SnGaPd4Ba2 (P2_1/m) / r2SCAN+rVV10 / volume 22.4 Å³/atom
In4AsN3 (P-43m) / PBEsol / volume 18.2 Å³/atom
Al2CoY (Cmcm) / PBE / volume 17.8 Å³/atom
Ti2PbBaO6 (I4mm) / PBE / volume 14.2 Å³/atom
Hg6B8O15 (P2/c) / r2SCAN+rVV10 / volume 12.9 Å³/atom
AlSeI (Pmn2_1) / r2SCAN+rVV10 / volume 31.3 Å³/atom
Cs3Cr4O12 (R3) / r2SCAN+rVV10 / volume 16.9 Å³/atom
NiY2Sb4 (P-4m2) / r2SCAN+rVV10 / volume 24.6 Å³/atom
Hf3GeO8 (I-42m) / PBE / volume 11.1 Å³/atom
Pb4SeS3 (Pm-3m) / PBEsol / volume 26.5 Å³/atom
C54 niobium disilicide / r2SCAN / volume 14.7 Å³/atom; vs observed: NbSi2 (P6222): volume = 14.60 Å³/atom (diffraction)
rock-salt zirconium mononitride (Fm-3m) / PW91 / volume 12.2 Å³/atom; vs observed: volume = 11.99 Å³/atom (diffraction)
KH3TeO4 (Pna2_1) / r2SCAN+rVV10 / volume 13.3 Å³/atom
AlNaP2S6 (Fdd2) / r2SCAN / volume 23.6 Å³/atom
zinc-blende cadmium telluride, P = 1 GPa / PBEsol / volume 33.4 Å³/atom; vs observed: CdTe (F-43m) at ambient pressure: volume = 34.01 Å³/atom (diffraction)
Pt2Si (I4/mmm), at 1.5 GPa / SevenNet-l3i5 (machine-learned potential) (remark: doubtful: this method may have relaxed the cell to another structure than the given one) / volume 15.7 Å³/atom; vs observed: Pt2Si (I4/mmm) at ambient pressure: volume = 15.49 Å³/atom (diffraction)
fluorite-type strontium fluoride, P = 10 GPa / PBE / volume 14.9 Å³/atom; vs observed: SrF2 (Fm-3m) at ambient pressure: volume = 15.54 Å³/atom (diffraction)
LiMnVO4 (Imma) / r2SCAN+U / volume 10.5 Å³/atom; vs observed: LiMnVO4 (Cmcm): volume = 11.45 Å³/atom (297 K, diffraction)
SiH2P2O6 (P-3) / r2SCAN+rVV10 / volume 10.1 Å³/atom
Sn3CaSr5 (Imm2) / PBE / volume 42.1 Å³/atom
SbC2F3 (Pm) / r2SCAN+rVV10 / volume 13.7 Å³/atom
rubidium chlorate (RbClO3) (R3m) / rev-vdW-DF2 / volume 17.2 Å³/atom; vs observed: volume = 17.51 Å³/atom (diffraction)
SnCaBa (P4/nmm) / r2SCAN / volume 39.0 Å³/atom
Li3Ge (R-3m) / r2SCAN / volume 15.0 Å³/atom